Computed values

r2SCAN run on tetragonal La₂Pd₃ZnSn₄ (P4̄m2) finished: average Bader volume per La atom = 23.8 Å3, average Bader volume per Pd atom = 22.9 Å3, average Bader volume per Zn atom = 17.4 Å3, average Bader volume per Sn atom = 23.5 Å3
r2SCAN run on tetragonal Sr₁₀MgRu₄O₂₀ (I4/m), calculated at 600 K finished: 3rd-order/2nd-order force ratio in percent for thermal displacements with classical statistics = 22, percent 4-phonon contribution to τ⁻¹ of heat-carrying phonons = 11
r2SCAN run on hexagonal W₂Rh₃Ir₃ (P6̄m2) finished: lightness in the CIE L*a*b* color space = 82, redness (a*) = -1, b* = -2, colour coordinate C* (CIELAB) = 2
r²SCAN+U run on cubic K₄U₃PuO₁₂ (Im3̄m) finished: convex hull distance ΔE_hull = 26 meV/atom, ρ_calc = 6.84 g/cm^3
PBEsol run on orthorhombic MnFe₅CoNi (Immm), (001) in-plane biaxial strain of -3% finished: a = 5.383 angstrom, b-axis lattice constant = 5.453 angstrom, lattice constant c = 5.870 angstrom, ρ_calc = 8.707 g/cm^3, avg. NN distance rNN = 2.413 angstrom, minimum distance from Fe to its nearest neighbors = 2.413 angstrom
SG4 run on full-Heusler LiRhGa₂ finished: average volume per atom = 13.4 Å³/atom; vs experimental value: volume 13.55 Å³/atom (diffraction)
r2SCAN run on BaLa2In3 (P4/mmm) finished: average volume per atom = 33.4 Å³/atom
r2SCAN run on tetragonal CoNi₆Al (P4/mmm) finished: average Bader volume per Co atom = 10.3 Å3, average Bader volume per Ni atom = 11.9 Å3, average Bader volume per Al atom = 5.0 Å3
r2SCAN run on tetragonal Ba₂LuO₃Cl (P4/nmm) finished: wavenumber of the lowest-lying optical phonon at the Brillouin zone centre (negative if imaginary) = 37.51 cm⁻¹, one-third of the trace of the high-frequency dielectric tensor = 3.677, long-wavelength index of refraction (isotropic average) = 1.918, birefringence n∥ − n⊥ relative to the optic axis = 0.015
r2SCAN run on rhombohedral AuInS₂ (R3̄m) finished: bulk modulus B0 = 69 GPa
SevenNet-l3i5 (machine-learned potential) run on tetragonal BaGeF₄ (P4/mmm) finished: formation energy per atom = -2.91 eV atom⁻¹
r2SCAN run on monoclinic La₄CoRu (P2₁/c) finished: average partial charge on lanthanum by Bader partitioning = 0.92 e, average partial charge on cobalt by Bader partitioning = -1.71 e, average partial charge on ruthenium by Bader partitioning = -1.98 e
r2SCAN run on SrLa3Al8 (P3m1) finished: elastic tensor component C11 = 128 GPa, elastic tensor component C12 = 30.9 GPa, elastic tensor component C13 = 42.8 GPa, elastic tensor component C33 = 95.5 GPa, elastic tensor component C44 = 39.8 GPa, elastic tensor component C14 = 0.3 GPa
r2SCAN run on Na2Pd3Si (R-3m) finished: Pd 4d PDOS at EF (states/eV/Pd atom) = 0.27, Si 3p PDOS at EF (states/eV/Si atom) = 0.81
r2SCAN run on monoclinic Rh₃PdSn₄ (Pm) finished: N(EF) = 0.41 per eV per atom
r2SCAN run on elpasolite Rb₂NaGaF₆ finished: average volume per atom = 14.7 Å³/atom
r2SCAN run on orthorhombic Sr₃Zn₂Al₃ (Cmcm) finished: ρλ along the worst axis = 47.5 ×10⁻¹⁶ Ω m²
SevenNet-l3i5 (machine-learned potential) run on rhombohedral MgCoSn₂O₆ (R3) finished: wavenumber of the lowest-lying optical phonon at the Brillouin zone centre (negative if imaginary) = 121.5 cm⁻¹
r²SCAN+U run on monoclinic Ag₂NiInF₈ (P2/m) finished: mean vibrational wavenumber of the Ag sublattice = 115 cm⁻¹, mean vibrational wavenumber of the Ni sublattice = 227 cm⁻¹, mean vibrational wavenumber of the In sublattice = 172 cm⁻¹, mean vibrational wavenumber of the F sublattice = 260 cm⁻¹
r²SCAN+rVV10 run on triclinic NiS₆Br₂ (P1̄) finished: me* (13° from [11̄0]) = 0.62 m_0, electron mass 14° off the c-axis = 3.5 m_0, me* (26° from [110]) = 15 m_0
EAM (force field) run on tetragonal Ag₅Au₃ (P4/mmm) (remark: without LO-TO splitting) finished: highest Γ-point phonon frequency = 166 cm⁻¹
r²SCAN+rVV10 run on AgAuC4S4O12F12 (C2/c) finished: convex hull distance ΔE_hull = 193 meV/atom, energy of cohesion = 4.15 eV atom⁻¹, ρ_calc = 3.42 g/cm^3, formation energy per atom including spin-orbit coupling = -1.363 eV atom⁻¹
r²SCAN with HSE06 band edges run on pre-perovskite PbTiO3 (I4/m), Pb vacancy (remark: further charges may be stable) finished: free-to-bound emission linewidth at 300 K (electron capture in charge state +1) = 0.75 eV
r²SCAN+rVV10 run on monoclinic C₃H₈AgN₅O₂ (P2₁) finished: average partial charge on silver by Bader partitioning = 0.54 e, average partial charge on carbon by Bader partitioning = 1.04 e, average partial charge on oxygen by Bader partitioning = -0.96 e, average partial charge on nitrogen by Bader partitioning = -1.07 e, average partial charge on hydrogen by Bader partitioning = 0.45 e
r2SCAN run on monoclinic Sr₂ScSbO₆ (C2/m) finished: ∂Eg/∂p = 50.6 meV/GPa, computed dE_g/d ln V = -8.04 eV, computed logarithmic volume derivative of the minimum direct bandgap = -8.03 eV, K = 159 GPa
r²SCAN+rVV10 run on half-Heusler LiCdSb finished: maximum phonon frequency = 283 cm⁻¹, highest longitudinal-optic mode frequency at the Brillouin zone centre = 271 cm⁻¹, mean vibrational frequency = 149 cm⁻¹, Debye temperature θD from the average phonon frequency = 286 K, maximum phonon gap width Δω_max = 96 cm⁻¹, ZPE = 27.7 meV/atom
HISS+SOC run on Rb₂AgNbS₄, slab model of the (010) surface, approx. thickness 14 Å, Se instead of the outermost S finished: VBM depth below vacuum = 5.66 eV
rSCAN run on tetragonal ordered Sc₀.₅In₀.₅N (P4̄m2), +0.75% [001] uniaxial strain finished: E_strain = 0.057 meV/atom, σ_uniaxial (tensile > 0) = 0.621 GPa
r2SCAN run on Mo12P7 (P-6) finished: N(EF) = 0.55 per eV per atom
SevenNet-l3i5 (machine-learned potential) run on cubic W₃Cr (Fm3̄m) finished: bulk modulus B0 = 313 GPa
r²SCAN+rVV10 run on rock-salt HoS(100) grown on tetragonal Ca₃BN₃(110) (remark: this method failed a lab check: work of separation) finished: work of separation W_sep = 0.93 J m⁻²
LMBJ run on tetragonal ordered MgS₀.₅Se₀.₅ (I4̄2d), -3% (001) biaxial strain, out-of-plane dimension fixed finished: computed direct band gap = 4.763 eV